Calculated properties

Compound, Space group, Case, experimental value, Theory, Remark, Result
CaPd4Ga6, "P-6m2, No. 187", -, -, r2SCAN, -, ΔHf -0.6 eV/atom
Cs2USCl5, I4mm, -, -, r²SCAN+U, -, magnetic moment 0.0 μB per atom
CrO2, R3m, -, CrO2 (P42/mnm): volume 9.50 Å³/atom (diffraction), rev-vdW-DF2, -, V/N 10 Å³/atom
ScAl3N4, Amm2, -, -, PBEsol, without LO-TO splitting, highest phonon wavenumber at q = 0 (without LO–TO splitting) 719 cm⁻¹
V3Cr5, "P4/mmm, No. 123", +2% (110) biaxial strain, -, optB86b-vdW, -, calculated energy band gap 0.0 eV
amorphous Si20Se52S28 (at.%), -, -, -, r²SCAN+D3, a learned potential made the glass, ΔEf -0.285 eV/atom
Rb2SrCdP2, "P-4m2, No. 115", -, -, r²SCAN+D4+SOC, -, ΔHf -0.7 eV/atom
Sc4Cu2AgAl, "R-3m, No. 166", -, -, r2SCAN, -, Vzz(Al) -0.48 ×10²¹ V/m²; ηQ(Al) 0.00; Al quadrupolar coupling constant CQ (absolute value) 1.69 MHz; max. NQR freq. (Al) 0.507 MHz
Ca5SeS4, "C2/m, No. 12", for T = 600 K, -, r2SCAN, -, 100 × F_cubic/F_harmonic at classical thermal displacements 24; percentage contribution of four-phonon processes to the scattering of heat-carrying phonons 16; 100 × κC/(κP + κC) 8
enstatite (MgSiO3), -, -, -, r2SCAN, -, electron effective mass along a 0.41 m₀; electron effective mass along the c axis 0.45 m₀; electron effective mass along [010] 0.48 m₀
Na2Ce2NpS6, C2/m, -, -, r²SCAN+rVV10 shifted to the HSE06 gap, -, calculated absorption onset relative to the band gap 0.04 eV; threshold energy for direct absorption of 10 per micrometer 2.30 eV; direct contribution to the absorption coefficient at 589 nm 0.00 per μm; ideal solar cell efficiency for a 0.5 μm thick absorber with direct absorption only 12.5 %
BaMg2(AsO4)2, R-3, -, -, r2SCAN, -, ω_max 914 cm⁻¹; highest longitudinal-optic mode frequency at the Brillouin zone centre 914 cm⁻¹; mean phonon frequency 397 cm⁻¹; Debye temperature θD from the average phonon frequency 762 K; width of the largest phonon bandgap 247 cm⁻¹; zero-point vibrational energy 73.8 meV atom⁻¹
Cd2Ge2AsP3, "C2, No. 5", -, -, r2SCAN, -, pressure derivative of the band gap 91.1 meV/GPa; calculated band gap volume deformation potential -6.42 eV; calculated rate of change of the minimum vertical gap with the natural logarithm of volume -6.42 eV; modulus of hydrostatic compression 70.5 GPa
Ca4Au5Zn2, "P2/m, No. 10", -, -, r2SCAN, -, resistivity–mean free path product along the worst axis 21.0 ×10⁻¹⁶ Ω m²
Rb3MgGe2Br9, "P-3m1, No. 164", -, -, r²SCAN + SOC, -, spin splitting of the valence band 0.00 meV; valence-band spin-splitting coefficient α 0.00 eV Å; spin-orbit-induced spin splitting in the conduction band 0.00 meV; k-linear conduction-band spin-splitting coefficient 0.00 eV Å
Ru5Sn7, "I4mm, No. 107", -, -, r2SCAN, -, minimum ruthenium–tin bond distance d_min 2.60 Å
ScZrAg4, "P4/mmm, No. 123", -, -, r2SCAN, -, resistivity–mean free path product along the worst axis 89.1 ×10⁻¹⁶ Ω m²
In6As2SeS3, C2, -, -, PBEsol, -, V/N 22 Å³/atom
CaPt7Sb2P2, I4/mmm, -, -, r2SCAN, "metallic, and in good metals electrons carry most of the heat", ratio of bulk to shear moduli (K/G) 2.84; P-wave velocity VP 4.09 km/s; shear-wave speed cs 2.00 km/s; average acoustic velocity 2.25 km/s; Debye characteristic temperature 252 K; minimum lattice thermal conductivity κ_min 0.64 W/mK
Cs4PaSe4, "I-42m, No. 121", -, -, r²SCAN+rVV10, -, minimum protactinium–selenium bond distance d_min 2.71 Å; minimum cesium–selenium bond distance d_min 3.60 Å
SrCu2GaF8, "P-1, No. 2", -, -, r2SCAN, -, minimum gallium–fluorine bond distance d_min 1.89 Å; minimum copper–fluorine bond distance d_min 1.92 Å; minimum strontium–fluorine bond distance d_min 2.38 Å
TiSi2(021) (Cmcm) grown on Si(110), -, -, -, r²SCAN+rVV10, -, shortest nearest-neighbour distance across the interface 2.29 Å; interface dipole 0.12 eV
BaNbO(IO3)5, Cc, -, -, r²SCAN shifted to the HSE06 gap, -, threshold energy for direct absorption of 1 per micrometer 4.30 eV; calculated absorption onset relative to the band gap 0.03 eV; threshold energy for direct absorption of 10 per micrometer 4.62 eV; direct contribution to the absorption coefficient at 589 nm 0.00 per μm; ideal solar cell efficiency for a 0.5 μm thick absorber with direct absorption only 0.0 %
Cs3NbSe4, Pnma, at 300 K, -, r²SCAN+rVV10, -, phonon thermal conductivity 0.24 W/mK; phonon thermal conductivity of the isotopically pure crystal 0.24 W/mK; lattice thermal conductivity including grain-boundary scattering (100 nm grains) 0.23 W/mK; lattice component of thermal diffusivity 0.23 mm²/s; volumetric heat capacity at constant volume 1.03 MJ/(m³ K); anharmonic phonon line width in % of frequency (heat-capacity-weighted average) 6.6